Computed values

With DFT-r2SCAN, we obtain for Cs3F3Mo2O6 (No. 194) a mean Bader basin volume (Cs) of 34.7 Å³, a mean Bader basin volume (Mo) of 9.3 Å³, a mean Bader basin volume (O) of 17.0 Å³ and a mean Bader basin volume (F) of 14.9 Å³.
With r²SCAN+rVV10, we obtain for the Ag2CdSSnTe3(130) surface (No. 8) a surface energy of 0.4 J/m2.
With DFT-PBEsol, we obtain for Ba2BiK2Sb (No. 115) (-0.75% biaxial strain in the (100) plane) (remark: without LO-TO splitting) a top optical phonon of 128 cm-1.
With DFT-r2SCAN, we obtain for sodium hexafluorobismuthate (No. 148) a field gradient Vzz (Na) of -0.35 ×10²¹ V/m², a field gradient's asymmetry (Na) of 0.00, a quadrupole coupling size (Na) of 0.892 MHz, a highest NQR line (Na) of 0.446 MHz, a field gradient Vzz (Bi) of -2.82 ×10²¹ V/m² and a field gradient's asymmetry (Bi) of 0.00.
Calculations on AsCu2K4Sb (No. 38) (-1% uniaxial strain along [100]) with DFT-PBEsol (remark: doubtful) yield a hole mass (harmonic mean over directions) of 1.598 m_e.
With DFT-r2SCAN, we obtain for IrSr3Zn (No. 59) a mean interband ε2 from 800 to 2500 nm of 20.
Calculations on plutonium triiodide (No. 63) with r²SCAN+rVV10 yield a density of 6.93 g/cm³. Experimentally, PuI3 (Cmcm) has a density of 6.92 g/cm³.
With r²SCAN+U+rVV10, we obtain for Br4FeKRb (No. 2) a volume of 34 Å³/atom.
Calculations on Ge3Mo5 (No. 140) (-1.5% uniaxial strain along [110]) with DFT-PBEsol yield a volume of 15 Å³/atom.
Calculations on monolayer InSe on Al(100) with r²SCAN+rVV10 yield a unrelaxed work of separation of 0.298 J/m², a spacing of 3.312 Å, a work function of the contact of 4.403 eV and a change of vacuum level on adding the sheet of 0.030 eV.
Calculations on Al2La2Y (No. 71) with DFT-r2SCAN yield an absorption of a small sphere in water (400 to 700 nm) of 18 μm²/μm³ and an absorption of a small sphere in water (700 to 1350 nm) of 5.1 μm²/μm³.
Calculations on NaAuTe (F-43m) with DFT-PBEsol yield a lattice constant a of 6.645 Å, a density of 7.868 g/cm³ and a mean distance to the nearest neighbour of 2.877 Å.
Calculations on BZr2 (No. 63) with DFT-r2SCAN yield an energy of formation of -0.5 eV/atom.
With DFT-r2SCAN, we obtain for CuO6Pt2Rh (No. 65) a vibrational free energy (50 K) of 70 meV/atom, a vibrational free energy (100 K) of 69 meV/atom, a vibrational free energy (200 K) of 60 meV/atom, a vibrational free energy (298 K) of 44 meV/atom, a vibrational free energy (600 K) of -40 meV/atom and a vibrational free energy (1000 K) of -206 meV/atom.
Calculations on Br3CuRb (No. 139) with DFT-HSE06 yield a calculated least direct gap of 0.20 eV, a calculated band gap with spin-orbit coupling of 0.09 eV and a calculated least direct gap with spin-orbit coupling of 0.21 eV.
With DFT-r2SCAN, we obtain for Mg2ZnTeO6 (R3) a static permittivity of 12.
Calculations on cadmium hafnate (No. 148) (+0.8% biaxial strain in the (10-10) plane) with AM05 yield a calculated smallest direct gap of 3.066 eV.
Calculations on Ce5N6Y (No. 12) with DFT-r2SCAN yield a states at the Fermi level per eV per atom of its element (Ce 5d) of 0.30, a states at the Fermi level per eV per atom of its element (Ce 4f) of 1.69, a states at the Fermi level per eV per atom of its element (Y 4d) of 0.24 and a states at the Fermi level per eV per atom of its element (N 2p) of 0.031.
With DFT-PBEsol, we obtain for CoRhRu2 (No. 10) a mean Fermi velocity of 4.471 10⁵ m/s, a shear modulus (Hill average) of 196.3 GPa, a Young's modulus (Hill average) of 487.4 GPa, a Drude plasma energy (mean over directions) of 8.274 eV, a resistivity times mean free path, ρλ (mean over directions) of 4.225 10⁻¹⁶ Ω m² and a Poisson's ratio (Hill average) of 0.242.
Calculations on electrons in BaB2O4 (R3c) with HSE06+SOC yield a highest power factor over relaxation time (300 K) of 3.1 ×10¹⁰ W/(m K² s), a highest power factor over relaxation time (600 K) of 8.5 ×10¹⁰ W/(m K² s) and a highest power factor over relaxation time (900 K) of 15 ×10¹⁰ W/(m K² s).
Calculations on Al2CoFeRh2Ti2 (No. 115) with DFT-r2SCAN yield a largest spin moment within a sphere of 1.33 μB.
Calculations on InSe2 (No. 12) with r²SCAN+SOC (remark: The undoped crystal's own electrons and holes change the coefficient by 10 μV/K or more up to 10¹⁸ per cm³ at 600 K and up to 10¹⁹ at 900 K, and the second set's often at heavier doping and lower temperature too. Those values, of which some even have their sign reversed, hang on the gap, and on giving electrons and holes the same relaxation time. r2SCAN usually makes a gap too narrow. HSE06 gives these bands a gap of 0.87 eV) yield a undoped Seebeck coefficient with scattering by density of states (300 K) of -856 μV/K, a undoped Seebeck coefficient with scattering by density of states (600 K) of -436 μV/K and a undoped Seebeck coefficient with scattering by density of states (900 K) of -289 μV/K.
With DFT-PBEsol, we obtain for cubic perovskite lead titanium oxide (remark: without LO-TO splitting) a top optical phonon of 484 cm-1. As measured, PbTiO3 (tetragonal perovskite, P4mm) has a highest zone-centre phonon of 626.8 cm⁻¹ (ceramic, 300 K, unpolarised Raman).
With mBEEF, we obtain for MnO6RuSr2 (No. 127) a net moment of 0.6 μB/atom.